## AlPO4 (I-4, 12 atoms per cell, diffraction)
Experimental results
unit cell volume: 155.2 Å³, or 12.94 Å³ per atom

## C8H10MnN12 (P-1, 31 atoms per cell, 100 K, diffraction)
Experimental results
unit cell volume: 322.6 Å³, or 10.41 Å³ per atom

## InHO2 (Pmn21, Z = 2, diffraction)
Experimental results
unit cell volume: 78.43 Å³, or 9.80 Å³ per atom

## CdCo3N (Pm-3m, 5 atoms per cell, diffraction)
Experimental results
unit cell volume: 56.71 Å³, or 11.34 Å³ per atom